According to r2SCAN+U, Fe3Cr2F15 (C2/c) has a volumetric mass density of 3.77 g/cm^3 and an energy relative to competing phases of 2 meV atom⁻¹.

At the r2SCAN level, cubic Mg2TlAl (Fm-3m, #225) shows a mean atomic volume of 21.7 A^3/atom.

At the RPBE+D3 level, cubic KBH4 (F-43m, #216) shows a mean atomic volume of 13.1 A^3/atom. Experiment gives KBH4 (P42/nmc) a volume of 12.01 Å³/atom (diffraction).

At the r2SCAN level, WTe2 (Pnma) shows a mean atomic volume of 27.9 A^3/atom.

At the PBEsol level, rocksalt CsF shows a Poisson's ratio (Hill) of 0.315, a speed of sound (longitudinal, polycrystalline) of 2.917 km/s, a transverse elastic wave velocity in the polycrystal of 1.516 km/s and a ΘD (elastic) of 169.5 K. Measurements on it find a Poisson's ratio of 0.318 (Voigt-Reuss-Hill average of Haussühl's measured elastic constants) and a Debye temperature of 245 K.

According to HSE06 with spin-orbit coupling, rhombohedral Mg2PbXe (R-3m, #166) has a computed energy band gap of 0.00 eV.

According to r2SCAN, tetragonal ordered Ni3Ga0.5Al0.5 (P4/mmm, #123) has a volumetric mass density of 8.45 g/cm^3, an energy relative to competing phases of 0 meV atom⁻¹, a cohesive energy of the solid of 4.65 eV/atom and a DOS(EF) of 0.51 per eV per atom.

At the LDA level, LiPtAl2 (Fm-3m) (on the lattice of LiPtGa2) shows a computed energy band gap of 0.00 eV.

According to r2SCAN+U, alpha-Sr2VO4 has a mean atomic volume of 13.4 A^3/atom. When it is measured, the volume is 13.22 Å³/atom (diffraction).

At the r2SCAN level, tetragonal BaAl2SnO6 (I-42m, #121) (in the SrAl2SnO6 lattice) shows a computed energy band gap of 1.55 eV.

At the r2SCAN level, ScInN2 (R3m) shows a hole effective mass (harmonic mean over directions) of 0.935 m₀.

According to r2SCAN, rhombohedral Ba2Mg15Al2 (R-3m, #166) has a volumetric mass density of 2.37 g/cm^3, an energy relative to competing phases of 26 meV atom⁻¹, a cohesive energy of the solid of 2.01 eV/atom and a DOS(EF) of 0.32 per eV per atom.

According to r2SCAN+rVV10, Cd5Zr2S4Cl10 (P2) has a net magnetic moment μ of 0.00 Bohr magnetons per atom.

According to r2SCAN, trigonal PaPtSi (P-3m1, #164) has a volumetric mass density of 12.73 g/cm^3, a cohesive energy of the solid of 6.62 eV/atom and a DOS(EF) of 0.72 per eV per atom.

At the HSE06 level, orthorhombic WO2F2 (Fmm2, #42) shows a computed energy band gap of 4.26 eV.

At the PBEsol level, antifluorite Na2Se (Fm-3m, #225) shows a lowest optical phonon frequency at Γ (imaginary shown as negative) of 157.5 cm⁻¹, a mean phonon thermal conductivity κph at a temperature of 300 K of 4.192 W/mK and an average lattice thermal conductivity of the isotopically pure crystal at 300 K of 4.236 W/mK.